Q: What does PET-OMAD-S (machine-learned potential) give for rock-salt SnTe [Fm-3m]?
A: The mean linear thermal expansion coefficient at 300 K is 15.81 10⁻⁶/K, the mean Grüneisen parameter at 300 K is 1.562, the heat capacity at constant pressure at 300 K is 50.30 J/(mol K) and the entropy at 298.15 K is 99.94 J/(mol K).
Measurements on SnTe (Fm-3m) find a linear thermal expansion coefficient of 21 10⁻⁶/K (cubic, 270 K), a heat capacity of 12.422 cal/(mol K) (298 K) and a standard entropy of 101.3 J/(mol K) (298 K).

Q: What does PBEsol, harmonic give for NaInSnTe4 [I-4] (element: In)?
A: The ratio of the lowest phonon gap's upper edge to its lower (1 if there is no gap) by PBEsol is 1.18, the zero-point energy by PBEsol is 19.1 meV per atom, the vibrational entropy at 298 K by PBEsol is 340.2 J/(mol K), the harmonic heat capacity at 298 K by PBEsol is 170.1 J/(mol K), the mean frequency of In's vibrations by PBEsol is 107 cm⁻¹ and the root-mean-square displacement of In along one axis at 298 K by PBEsol is 0.195 Å.

Q: What does PET-OMAD-S (machine-learned potential) give for zinc-blende ZnS [F-43m]?
A: The mean linear thermal expansion coefficient at 300 K is 6.287 10⁻⁶/K, the mean Grüneisen parameter at 300 K is 0.736, the heat capacity at constant pressure at 300 K is 45.22 J/(mol K) and the entropy at 298.15 K is 58.80 J/(mol K).
As measured, it has a linear thermal expansion coefficient of 6.2 10⁻⁶/K (zincblende, 300 K), a Grüneisen parameter of -0.14 (zincblende, low-temperature limit, from thermal expansion), a heat capacity of 45.8 J/(mol K) (sphalerite, 293 K) and a standard entropy of 57.7 J/(mol K) (298 K, more stable of two crystalline forms).

Q: What does PET-OMAD-S (machine-learned potential) give for ordered HfNiSn0.75Ge0.25 [P-43m]?
A: The mean linear thermal expansion coefficient at 300 K is 8.760 10⁻⁶/K, the mean Grüneisen parameter at 300 K is 1.573, the heat capacity at constant pressure at 300 K is 71.58 J/(mol K) and the entropy at 298.15 K is 99.96 J/(mol K).

Q: What does PBEsol, harmonic give for GdAg4In [F-43m]?
A: The ratio of the lowest phonon gap's upper edge to its lower (1 if there is no gap) by PBEsol is 1.1, the zero-point energy by PBEsol is 19.4 meV per atom and the vibrational entropy at 298 K by PBEsol is 271.2 J/(mol K).

Q: What does r2SCAN, harmonic give for Ir2ZnAl [Fm-3m] (element: Zn)?
A: The ratio of the lowest phonon gap's upper edge to its lower (1 if there is no gap) by r2SCAN is 1.27, the zero-point energy by r2SCAN is 36.3 meV per atom, the vibrational entropy at 298 K by r2SCAN is 121.2 J/(mol K), the mean frequency of Zn's vibrations by r2SCAN is 207 cm⁻¹, the mean force constant of Zn by r2SCAN is 174 N/m and the root-mean-square displacement of Zn along one axis at 0 K by r2SCAN is 0.0372 Å.

Task: estimate the GGA-PBEsol result for antiperovskite Ca3NSb.
Answer: lowest optical phonon at the zone centre (negative if imaginary) 112.9 cm⁻¹, mean linear thermal expansion coefficient at 300 K 12.58 10⁻⁶/K, mean Grüneisen parameter at 300 K 1.391, heat capacity at constant pressure at 300 K 115.15 J/(mol K) and entropy at 298.15 K 151.15 J/(mol K)

Q: What does r2SCAN, harmonic, at constant volume give for chalcopyrite magnesium silicon nitride (MgSiN2)?
A: The harmonic heat capacity at 298 K by r2SCAN is 60.0 J/(mol K).
Experimentally, MgSiN2 (Pna21) has a heat capacity of 61.72 J/(mol K) (polycrystal, 300 K, adiabatic calorimetry).

Task: estimate the a learned potential, harmonic, on a structure that the potential relaxed and DFT didn't result for LiYPd2Bi2 [P63/mmc].
Answer: ratio of the lowest phonon gap's upper edge to its lower (1 if there is no gap) by a learned potential 1.39, zero-point energy by a learned potential 23.7 meV per atom and vibrational entropy at 298 K by a learned potential 255.6 J/(mol K)

Q: What does PET-OMAD-S (machine-learned potential) give for VFe2In [Fm-3m]?
A: The lowest optical phonon at the zone centre (negative if imaginary) is 178.9 cm⁻¹, the mean linear thermal expansion coefficient at 300 K is 9.819 10⁻⁶/K, the mean Grüneisen parameter at 300 K is 2.101, the heat capacity at constant pressure at 300 K is 93.00 J/(mol K) and the entropy at 298.15 K is 111.80 J/(mol K).

Task: estimate the PET-OMAD-S (machine-learned potential) result for Mg2TiSnO6 [R3].
Answer: mean linear thermal expansion coefficient at 300 K 7.777 10⁻⁶/K, mean Grüneisen parameter at 300 K 1.220, heat capacity at constant pressure at 300 K 190.4 J/(mol K) and entropy at 298.15 K 164.3 J/(mol K)

Task: estimate the PET-OMAD-S (machine-learned potential) result for CaGaGeH [P3m1].
Answer: lowest optical phonon at the zone centre (negative if imaginary) 143.3 cm⁻¹, mean linear thermal expansion coefficient at 300 K 23.99 10⁻⁶/K, thermal expansion coefficient across the c axis at 300 K 5.775 10⁻⁶/K, thermal expansion coefficient along the c axis at 300 K 60.43 10⁻⁶/K, mean Grüneisen parameter at 300 K 1.863 and heat capacity at constant pressure at 300 K 81.24 J/(mol K)

Q: What does PBEsol, quasi-harmonic to first order, at constant pressure, with the electrons' part, if any give for ScNb4GaSi3 [P-1]?
A: The heat capacity at constant pressure at 300 K by PBEsol is 201.6 J/(mol K).

Q: What does GGA-PBEsol give for A15 V3Si [Pm-3n]?
A: The lowest optical phonon at the zone centre (negative if imaginary) is 91.86 cm⁻¹, the mean linear thermal expansion coefficient at 300 K is 7.202 10⁻⁶/K, the mean Grüneisen parameter at 300 K is 1.485, the heat capacity at constant pressure at 300 K is 92.96 J/(mol K) and the entropy at 298.15 K is 97.16 J/(mol K).
Measurements on it find a linear thermal expansion coefficient of 8 10⁻⁶/K (293 to 893 K), a heat capacity of 91.4 J/(mol K) (298.15 K) and a standard entropy of 101.46 J/(mol K) (298 K).

Q: What does PBEsol, quasi-harmonic to first order, at constant pressure give for C40 niobium disilicide (NbSi2) [P6222]?
A: The heat capacity at constant pressure at 300 K by PBEsol is 66.3 J/(mol K).
Measurements on it find a heat capacity of 64.6 J/(mol K) (298.15 K).

Q: What does PET-OMAD-S (machine-learned potential) give for fcc copper (Cu) (at a pressure of 3 GPa)?
A: The mean linear thermal expansion coefficient at 300 K is 14.51 10⁻⁶/K, the mean Grüneisen parameter at 300 K is 2.062, the heat capacity at constant pressure at 300 K is 24.01 J/(mol K) and the entropy at 298.15 K is 30.86 J/(mol K).
In the lab, Cu (Fm-3m) at ambient pressure shows a linear thermal expansion coefficient of 16.5 10⁻⁶/K (wire) and a heat capacity of 24.44 J/(mol K) (300 K). In the lab, Cu (fcc, Fm-3m) at ambient pressure shows a Grüneisen parameter of 1.96 (298 K, from expansion, compressibility and heat capacity). In the lab, Cu (native copper, Fm-3m) at ambient pressure shows a standard entropy of 33.15 J/(mol K) (298 K).